Simulation summary

| Crystal | Space group | Case | Method | Remark | Result | measured |
|---|---|---|---|---|---|---|
| NaSrPt | No. 62 | wavelength: 633, thickness: 10 | GGA-PBEsol | - | b* 4; chroma C* 8; solar absorptance of a flat surface 52 %; T_vis (daylight, 10 nm thick film) 35 %; width of the spectral range with hyperbolic behavior 0.00 eV; difference in reflectivity between polarization directions at a wavelength of 633 nm 3 points | - |
| ZrWAl6 | No. 123 | - | EAM (force field) | doubtful: it relaxed to a cell whose proportions differ from the given one's by over 8%; without LO-TO splitting | maximum zone-center phonon frequency (no LO-TO splitting) 271 cm-1 | - |
| ordered KBr0.5Cl0.5 | No. 166 | - | HSEsol | - | formation energy from the elements -1.99 eV/atom | - |
| K3TaS4 | No. 217 | - | HSE | - | formation energy from the elements -1.36 eV/atom | - |
| V6As5P | No. 189 | - | GGA-PBEsol | - | average DOS within approximately ±0.4 eV of the Fermi level 0.704 states/eV per atom | - |
| ordered PbS0.5Te0.5 | No. 156 | (11-20) facet, d_slab = 8.6 Å | HSE06@PBE | - | calculated lowest direct band-gap energy E_dir 1.434 eV | - |
| TeCl3F3 | No. 146 | - | r2SCAN+D4 | - | magnetization M 0.00 μB per atom | - |
| Al3P2Sb | I-4m2 | -0.8% biaxial strain in the (001) plane | RPBE | - | calculated lowest direct band-gap energy E_dir 1.274 eV | - |
| calcium chloride (CaCl2) | No. 225 | - | PBE+D3 | - | formation energy from the elements -2.55 eV/atom | CaCl2 (Pnnm): formation enthalpy = -795 kJ/mol (standard enthalpy, from Born-Haber cycle data) |
| VWSi | F-43m | - | PBE+rVV10L | - | mean atomic volume 17.0 Å3/atom | - |
| tin(IV) iodide (SnI4) | No. 215 | - | r²SCAN | - | principal EFG component V_zz at I 88.26 10²¹ V/m²; I quadrupolar asymmetry parameter η_Q 0.00; frequency of the upper ¹²⁷I NQR line 440.5 MHz | - |
| copper(I) bromide (CuBr) | No. 180 | - | r2SCAN+D4 | - | mean atomic volume 20.3 Å3/atom | CuBr (F-43m): volume = 23.09 Å³/atom (diffraction) |
| vanadium oxydichloride (VOCl2) | No. 44 | u: 7.3, double counting: following, kelvin: 600 | PBEsol+DMFT at 600 K with U = 7.3 eV | - | proportion of states on the magnetic ions at the poorer edge of the DMFT band gap, defined as 0 if the gap is absent or set by a broad band 79 % | - |
| chalcopyrite silver gallium selenide | No. 122 | temperature: 300 | Boltzmann equation in PET-MAD, on a structure that the potential relaxed and DFT didn't | - | κ_C/(κ_P + κ_C) at 300 K (phonon BTE, ML potential) 13 %; 4ph share of the total scattering rate of heat-carrying phonons at 300 K (phonon BTE with an ML potential) 27 %; thermal-conductivity-weighted median phonon mean free path at 300 K from the BTE with a machine-learning interatomic potential 11.7 nm | - |
| B2 GdCu | - | - | GGA-PBE | - | formation energy from the elements -0.22 eV/atom | - |
| Cu3Mn4F14 | No. 143 | - | r²SCAN | - | density ρ 4.38 g cm⁻³; E_hull (compound itself excluded from the hull) 55 meV per atom; E_coh 4.15 eV/atom | - |